Formula & Symmetry & System & experiment & Functional & Remark & Calculated VBM–CBM gap [eV] \\
\hline
Ag$_{24}$CuSb$_7$O$_{32}$ & P1, no. 1 & - & - & DFT-r2SCAN & - & 0.22 \\
W$_5$Ru$_3$ & P4/mmm, no. 123 & - & - & DFT (LDA) & - & 0.00 \\
Cd7S5Te2 & R3m & - & - & HSE03 & - & 0.48 \\
Ba$_3$P$_3$O$_{10}$Cl & Pca2$_1$, no. 29 & - & - & DFT-r2SCAN & - & 6.02 \\
SbO(PO$_4$) & P2$_1$2$_1$2$_1$, no. 19 & - & - & DFT-HSE06 & - & 4.65 \\
CaMgSbI & R-3m & - & - & rVV10 & - & 1.47 \\
ordered Cd$_{0.25}$Hg$_{0.25}$Zn$_{0.5}$S & Cm, no. 8 & - & - & DFT-HSE06 & - & 1.83 \\
CaCo2GeSi & I4mm & - & - & DFT-HSE06 & - & 0.00 \\
K$_2$UO$_4$ (potassium uranate) & I4/mmm, no. 139 & - & - & G0W0 with spin-orbit coupling & - & 4.42 \\
K$_2$PbCu(NO$_2$)$_6$ (potassium lead copper nitrite) & Fmmm, no. 69 & - & - & r2SCAN+U & - & 0.87 \\
TlPb$_2$AlF$_8$ & P$\bar{1}$, no. 2 & - & - & DFT-HSE06 & - & 5.33 \\
RbVOCl$_4$ & C2, no. 5 & same cell size and shape as RbVOBr$_4$ & - & HSE06+D3(BJ) & - & 2.71 \\
EuCo2Si2 & I4/mmm & - & band gap = 0 eV (a metal, no gap) & DFT-HSE06 & - & 0.00 \\
K$_2$In$_2$B$_2$P$_4$O$_{16}$(OH)$_2$ & P$\bar{1}$, no. 2 & - & - & DFT-HSE06 & - & 6.32 \\
Nd$_2$GaSe & Cmcm, no. 63 & - & - & DFT-HSE06 & 4f levels left out & 0.00 \\
ordered ZnS$_{0.75}$Te$_{0.25}$ & P3m1, no. 156 & - & - & B3PW91 & - & 1.56 \\